Simulation summary

## InPtCe (space group P-62m)
r2SCAN meta-GGA results
NN Pt–In separation: 2.80 Å
NN Ce–Pt separation: 3.08 Å

## Ca₃SbBO₃ (space group P6₃/mmc)
r2SCAN meta-GGA results
NN B–O separation: 1.37 Å
NN Ca–O separation: 2.36 Å
NN Ca–Sb separation: 3.20 Å

## Ca₂SrBaSb₂O (space group I4mm), under biaxial strain of -3.6% in the (001) plane
DFT (PBEsol) results
lowest optical phonon frequency at Γ (imaginary shown as negative): 63.09 1/cm

## BeO(10-10) covered by Cu₃Al(100)
r²SCAN+rVV10 results
remark: this method failed a lab check: work of separation
W_sep: 1.04 J m-2

## C₂₄H₁₆Cu₄N₃₀ (space group P-1)
r²SCAN+rVV10 results
NN C–H separation: 1.08 Å
nearest-neighbour N–N distance: 1.15 Å
NN C–N separation: 1.33 Å
NN Cu–N separation: 1.94 Å

## B2 OsTi, holes
HSE06 with spin–orbit coupling results
peak relaxation-time-normalized power factor at 300 K: 0.12 ×10¹⁰ W/(m K² s)
peak relaxation-time-normalized power factor at 600 K: 0.57 ×10¹⁰ W/(m K² s)
peak relaxation-time-normalized power factor at 900 K: 1.9 ×10¹⁰ W/(m K² s)

## C₄H₅BrN₂O (space group P-1), (001)-plane biaxial strain: -3%, cell clamped out of plane
DFT-LDA results
calculated Eg^dir: 3.745 eV

## Sc3PdCu2In3 (space group P-62m)
r2SCAN meta-GGA results
n(Sc 3d) per atom summed over filled states: 1.8
occupied Sc 3d band center relative to the Fermi level: -1.75 eV
n(Pd 4d) per atom summed over filled states: 9.3
occupied Pd 4d band center relative to the Fermi level: -3.53 eV
n(Cu 3d) per atom summed over filled states: 9.7
occupied Cu 3d band center relative to the Fermi level: -3.27 eV

## PaAc₂KSe₆ (space group R3)
HSE06 hybrid DFT results
calculated smallest direct gap: 2.94 eV
calculated band gap with SOC: 2.67 eV
calculated min. direct gap (incl. SOC): 2.70 eV

## zinc-blende BePo, temperature: 300, grain: 20, mass of: Po, mass: 127.6
Boltzmann equation in r²SCAN, with Po's mass set to 127.6 results
average lattice thermal conductivity at 300 K for a grain size of 20 nm (BTE, r2SCAN, atomic mass of one element modified): 7.81 W/(m K)

## In₃₁HgO₄₈ (space group P-1)
r2SCAN meta-GGA results
calculated electronic band gap: 0.5 eV

## BaCaPtSi3 (space group Fmmm)
r2SCAN meta-GGA results
C11: 175 GPa
C12: 31.4 GPa
C13: 56.0 GPa
C22: 105 GPa
C23: 31.2 GPa
C33: 156 GPa

## C₁₆H₁₈N₂O₉ (space group P1)
r²SCAN+rVV10 results
cell volume per atom: 9 A^3/atom
measured: volume = 9.63 Å³/atom (296 K, diffraction)

## InSiTe (space group R-3m)
r²SCAN+rVV10 results
rms vibrational amplitude of indium along a single axis at T = 0 K: 0.043 Å
rms vibrational amplitude of silicon along a single axis at T = 0 K: 0.053 Å
rms vibrational amplitude of tellurium along a single axis at T = 0 K: 0.043 Å

## MgHgO2 (space group R-3m)
HSE06 hybrid DFT results
calculated smallest direct gap: 3.76 eV
calculated band gap with SOC: 3.18 eV
ρ_calc: 7.95 g/cm^3
energy relative to the most stable decomposition products: 16 meV per atom

## CuNiCa₂ (space group P2₁/m)
r2SCAN meta-GGA results
plasma frequency: 3.79 eV
rms band velocity at the Fermi level: 5.53 ×10⁵ m/s
ρ0λ product: 19.9 ×10⁻¹⁶ Ω m²
smallest intraband plasma frequency: 2.60 eV
max. plasma freq.: 4.88 eV
product of resistivity and electron mean free path along the most favourable axis: 11.9 ×10⁻¹⁶ Ω m²

## UCuRbTe₃ (space group Cmcm)
r²SCAN+rVV10 results
n(Rb 4p) per atom summed over filled states: 6.0
barycentre of the filled part of the Rb 4p band referenced to the valence band edge Ev: -11.30 eV
n(Cu 3d) per atom summed over filled states: 9.8
barycentre of the filled part of the Cu 3d band referenced to the valence band edge Ev: -2.15 eV
n(U 6d) per atom summed over filled states: 2.5
n(U 5f) per atom summed over filled states: 3.0

## MgTl₂Te₂ (space group Ibam)
r²SCAN+rVV10 results
average Bader volume per Tl atom: 34.1 Å^3
average Bader volume per Mg atom: 6.9 Å^3
average Bader volume per Te atom: 48.4 Å^3

## P-6m2 MoC(10-10) on R-3m NaYS2(10-14)
r²SCAN+rVV10 results
remark: this method failed a lab check: work of separation
W_sep: 1.14 J m-2

## NiPd₂Co₂ (space group I4mm)
DFT-LDA results
cell volume per atom: 12 A^3/atom

## amorphous Si₀.₉₃Ba₀.₀₇O₀.₃₂₁N₁.₀₇₃
r²SCAN+rVV10 results
remark: a learned potential made the glass
average Ba Born effective charge Z*: 2.75 e
average N Born effective charge Z*: -2.36 e
average O Born effective charge Z*: -2.01 e
average Si Born effective charge Z*: 3.20 e

## Y₆Ge₃Se₂S (space group C2/m)
SOGGA results
mean density of states in a window of roughly ±0.4 eV centred on EF: 0.298 states/eV per atom
energy relative to the composition-weighted average of Y₂GeSe and Y₂GeS in their R-3m forms: 4.092 meV per atom

## VMgB₁₄ (space group Imma)
r2SCAN meta-GGA results
magnetic moment: 0.0 Bohr magnetons per atom

## ZrBaO₂Te (space group P4mm)
r2SCAN meta-GGA results
ρ_calc: 5.55 g/cm^3
energy relative to the most stable decomposition products: 336 meV per atom
cohesion energy: 5.88 eV per atom

## InEuF₆ (space group Fm-3m), 151Eu Mössbauer spectrum
r2SCAN meta-GGA results
δIS (Eu, rel. to EuF₃): 2.0 mm/s

## 1T-PtS₂
r²SCAN0 results
remark: the highest polar mode's
νTO(Γ): 353 1/cm

## PuNpSc₂O₈ (space group Cmmm)
r2SCAN meta-GGA results
magnetisation μ0M: 0.36 T

## ZnAg₂GeTe₄ (space group I-4), (110) surface, terminated by AgGeTe₂ over Te
r²SCAN+rVV10 results
vacuum work function: 4.9 eV

## C15 Co₂Ta (space group Fd-3m), Mo_Co, 1 out of 16
r2SCAN meta-GGA results
remark: doubtful: two programs disagree under PBEsol
net spin magnetic moment per cell: 23.39 μB

## V5Ni4Pt (space group P4/mmm)
r2SCAN meta-GGA results
n(V 3d) per atom summed over filled states: 4.0
occupied V 3d band center relative to the Fermi level: -1.89 eV
n(Ni 3d) per atom summed over filled states: 8.8
occupied Ni 3d band center relative to the Fermi level: -2.46 eV
n(Pt 5d) per atom summed over filled states: 8.8
occupied Pt 5d band center relative to the Fermi level: -4.48 eV

## C₂₀H₁₆ClNO (space group P-1)
r²SCAN+rVV10 results
oxygen electric field gradient (Vzz): -17.1 ×10²¹ V/m²
(Vxx − Vyy)/Vzz at the O site: 0.23
O NQCC (absolute value): 10.6 MHz
highest pure quadrupole resonance frequency of oxygen: 3.14 MHz
nitrogen electric field gradient (Vzz): -10.7 ×10²¹ V/m²
(Vxx − Vyy)/Vzz at the N site: 0.23

## CuLuSrTeSe₂ (space group Cmcm)
r²SCAN+rVV10 results
convex hull distance ΔE_hull: 45 meV per atom
cohesion energy: 4.70 eV per atom
ρ_calc: 6.58 g/cm^3
SOC-corrected formation energy: -1.597 eV per atom